Compound; Symmetry; Case; Method; V/N [Å3/atom]; measured
orthorhombic Na₆PdAu₂; Immm, #71; -; DFT-PBE; 25.1; -
trigonal Cs₂RbScAs₂O₆; P-3m1, #164; -; DFT-r2SCAN; 18.8; -
cubic Cr₃W; Fm-3m, #225; -; DFT-PBEsol; 12.4; -
PdB; P63/mmc; -; DFT-r2SCAN; 10.8; -
tetragonal In₂NSb; P4/mmm, #123; -; DFT-PBE; 22.7; -
orthorhombic Rh₃SnSi₂; Cmcm, #63; -; DFT-r2SCAN; 15.7; -
rhombohedral MnPtF₆; R-3, #148; -; r2SCAN+U+rVV10; 12.7; volume 13.30 Å³/atom (diffraction)
hexagonal In₂PBr; P-6m2, #187; 1 GPa; rev-vdW-DF2; 33.4; -
K3Mg4Se4Br3; Pmc21; -; r2SCANh; 30.0; -
LuTi3H8; Pm-3m; -; DFT-PBE; 8.0; -
tetragonal Ca₂ZnAs₂; I4/mmm, #139; -; PBEsol+D3(BJ); 25.9; -
cubic Li₈ICl₇; Fm-3m, #225; -; DFT-r2SCAN; 17.9; -